compound & symmetry & expt. & theory & result \\
\hline
cubic Laves phase Fe2Hf & - & net moment 1.12 μB/atom (at 4.2 K) & r²SCAN & largest atom-resolved magnetic moment 2.46 μB; saturation magnetization 0.99 T; magnitude of the spin polarisation P at the Fermi energy 5 %; min(E_non-FM) − E_FM 174 meV per magnetic atom \\
orthorhombic Al5Sc & #65 & - & r²SCAN & V/N 16.8 Å^3/atom \\
monoclinic Ga8Ir2Rh & #12 & - & r²SCAN & V/N 16.5 Å^3/atom \\
SeOF2 & Pca21 & - & the RPA on formation and cohesion (on r2SCAN's orbitals) & atomisation energy per atom within the random phase approximation (RPA) 2.96 eV atom⁻¹; formation energy from exact exchange plus RPA correlation (EXX+RPA) -1.39 eV atom⁻¹ \\
monoclinic ordered HgS0.75Te0.25 & #6 & - & PET-OMat-S (machine-learned potential) & formation energy -0.11 eV atom⁻¹ \\
rhombohedral Fe3Lu(01-12) slab & #166 & - & r²SCAN & vacuum work function 3.57 eV \\
monoclinic B3N4Sc & #8 & - & GFN1-xTB (tight binding) & G_Hill 50.74 GPa; E_VRH 130.0 GPa; Poisson's ratio from the Hill-averaged bulk and shear moduli 0.281; longitudinal sound velocity v_l (polycrystalline) 7.366 km/s; polycrystalline shear wave velocity 4.068 km/s \\
rhombohedral MoSSe9Ta4 & #160 & - & r2SCAN+rVV10 & Drude plasma frequency 1.99 eV; Fermi-surface rms average of v_F 2.89 ×10⁵ m/s; electrical resistivity times electron MFP 37.8 ×10⁻¹⁶ Ω m²; minimum plasma frequency 0.15 eV; Drude plasma energy (maximum over directions) 2.43 eV; ρλ along the most favorable axis 25.3 ×10⁻¹⁶ Ω m² \\
tetragonal AgMg6Rh & #139 & - & r²SCAN & ħω_p (intraband, unscreened) 5.99 eV; smallest principal value of unscreened ħω_p 4.27 eV; position of the lowest plasmon resonance 10.91 eV; −Re(ε)/Im(ε) at a wavelength of 633 nm 0.62; α_s (opaque sample) 27 %; visible light transmission (VLT) through a 10 nm film 22 % \\
tetragonal Ga4IrLa2Rh3 & #115 & - & r²SCAN & imaginary dielectric function ε_2 (interband only) at 0.5 eV 53; imaginary dielectric function ε_2 (interband only) at 0.75 eV 46; imaginary dielectric function ε_2 (interband only) at 1 eV 38; imaginary dielectric function ε_2 (interband only) at 1.25 eV 34; imaginary dielectric function ε_2 (interband only) at 1.5 eV 27; imaginary dielectric function ε_2 (interband only) at 2 eV 19 \\
rhombohedral PbS4Te2Zn5 & #146 & - & r2SCAN0 & computed smallest valence-to-conduction band gap at the same k-point 3.949 eV; median optical transition energy 6.939 eV \\
tetragonal AuCu12Pt3 & #123 & - & r²SCAN & imaginary dielectric function ε_2 (interband only) at 3 eV 9.8; imaginary dielectric function ε_2 (interband only) at 5 eV 4.9 \\
V3OF7 & C2221 & - & r2SCAN+U & computed minimum direct band gap 1.14 eV \\
tetragonal ordered Zr0.5Ti0.5In & #123 & - & r²SCAN & shortest In–In bond length 3.06 Å; shortest Zr–Ti distance 3.06 Å \\
rhombohedral Cr8CuMn3Se16 & #160 & - & r²SCAN & mean Bader atomic volume of copper 15.6 Å3; mean Bader atomic volume of manganese 15.0 Å3; mean Bader atomic volume of chromium 10.8 Å3; mean Bader atomic volume of selenium 27.9 Å3 \\
orthorhombic Ag4Y2Zn3 & #69 & - & r²SCAN & ħω_p (intraband, unscreened) 4.85 eV; smallest principal value of unscreened ħω_p 4.61 eV; position of the lowest plasmon resonance 11.44 eV; −Re(ε)/Im(ε) at a wavelength of 633 nm 0.76; α_s (opaque sample) 35 %; visible light transmission (VLT) through a 10 nm film 37 % \\